Simulation summary

Within GFN1-xTB (tight binding), InAl2P2As [I-4m2] is found to have a c44 of 37.68 GPa, a ν_VRH of 0.323, a theoretical Vickers hardness (Hv, empirical model) of 4.166 GPa, a vL (polycrystal) of 5.342 km s⁻¹, a speed of sound (shear waves, polycrystal) of 2.731 km s⁻¹ and a θD from elastic constants of 320.9 K.
Within DFT-PBE, NiPtCu2 [I4/mmm] (remark: doubtful) is found to have an average DOS within approximately ±0.2 eV of the Fermi level of 1.081 states/eV per atom.
Within r2SCAN+rVV10, Tl4OCl2 [I-42m] is found to have an E_form of -0.90 eV per atom.
Within DFT-PBE, RbPO3 [P2_1] is found to have a density of 2.78 g/cc and a cohesion energy of 4.96 eV per atom.
Mn5P2Se2 [P-3m1] was studied in r2SCAN linear response, where its Weiss constant θ from linear-response Jij equals -2278 K.
Na3Tl5S8 [P422] was studied in DFT-r2SCAN, where its net spin moment equals 0.00 μB per atom.
LaFeI5Br [P1] was studied in r2SCAN+rVV10, where its E_form equals -1.03 eV per atom.
Within r2SCAN+rVV10, KAu2As [I41/amd] is found to have a net spin moment of 0.00 μB per atom.
Within DFT-r2SCAN, IrBi2 [P2_1/c] is found to have a bulk modulus of 102 GPa.
Experimentally, Lu2O2S (P-3m1) has an optical gap of 4.48 eV (at an unstated temperature, by diffuse reflectance, on a powder). Within DFT-HSE06, Lu2O2S [P-3m1] is found to have a theoretical electronic band gap of 4.18 eV.
Within DFT-r2SCAN, TiPt2 [Immm] is found to have an E_form of -0.94 eV per atom.
Within DFT-r2SCAN, Sr4ZrRu3O12 [P2_1/c] is found to have a highest magnetic moment on any atom of 1.14 μB, a Fermi-level spin polarization magnitude of 100 % and a lowest energy among non-FM spin configurations, referenced to FM of 9 meV per magnetic atom.